{"compound": "SrCa(SO4)2", "space_group": "Amm2", "method": "a hybrid's calculation of manganese's light (HSE06 ΔSCF on r2SCAN+U's structure, scaled to measurement)", "emission energy E_em of Mn²⁺ [eV]": 2.45}
{"compound": "tetragonal lithium hydroxide (001) grown on ferroelectric orthorhombic zirconia(100)", "method": "r2SCAN+rVV10 with HSE06 band edges", "valence band step from ZrO2 to LiOH [eV]": -0.113, "conduction band step from ZrO2 to LiOH [eV]": 0.573}